Simulation summary

Compound  Space group  Case  Method  Result  experiment
Ti2NbWC4  P63/mmc  (10-10) surface  DFT-r2SCAN  surface energy 2.34 J/m2  -
Ca2Nb2O7  C2/m  -1% (001) biaxial strain  DFT-r2SCAN  volume 15.9 Å³/atom  unstrained Ca2Nb2O7 (Pna21): volume = 12.72 Å³/atom (diffraction)
Tl2Zn3RhF12  C2/m  -  DFT-r2SCAN  energy above hull 51 meV/atom; cohesive energy 3.58 eV/atom; density 5.40 g/cm³; formation energy with spin-orbit coupling -2.193 eV/atom  -
BiMg2RhO6  R3  -  DFT-r2SCAN  highest polar longitudinal frequency 583 cm-1  -
La2Pd3Ga  Fmmm  -  DFT-r2SCAN  permittivity at 633 nm (ε1) -2.2; permittivity at 633 nm (ε2) 11  -
Mn2InTaO6  R3  -  r2SCAN+U  net magnetic moment 0.00 μB/atom  -
Ba3InO  Pm-3m  -  DFT (LDA)  theoretical band gap 0.00 eV  -
Mg2P2Se6  C2/m  -  r2SCAN+rVV10  electron mass within layers 0.45 m_e; electron density of states mass 1.7 m_e; effective density of conduction states at 300 K 5.7e+19 per cm³; distance to the next conduction band 0.03 eV; hole mass 0.87 m_e; hole mass within layers 0.62 m_e  -